Calculated properties

beryllium telluride (F$\bar{4}$3m) by G₀W₀@r2SCAN → computed E$_{g}$^QP (G₀W₀) 3.27 eV [lab value: band gap = 2.7 eV (zincblende)]
Sm$_{3}$TaO$_{4}$Br$_{6}$ (P6$_{3}$/m) by G₀W₀@r2SCAN (remark: 4f levels left out) → computed E$_{g}$^QP (G₀W₀) 4.98 eV